Simulation summary

Crystal & Space group & Case & experimental value & Functional & Remark & Result \\
\hline
V2O5 & Pna2_1, orthorhombic & - & - & r2SCAN meta-GGA & - & G 31.7 GPa; E 71.9 GPa \\
Nb3Sb & Pm-3n, cubic & - & - & r2SCAN meta-GGA & doubtful & electronic DOS in a window of about ±0.2 eV centered on the Fermi energy 0.428 states/eV per atom \\
NbWSe4 & Pmn2_1, orthorhombic & sheet, 2L & - & PBE+D3(BJ) & - & cleaving energy 0.7 J/m^2 \\
zinc-blende BP & F-43m, cubic & external pressure of 3 GPa & BP (F-43m): smallest direct gap = 4.25 eV (film, photo- and electroreflectance) & HSE06 hybrid DFT & - & calculated lowest direct bandgap 4.384 eV \\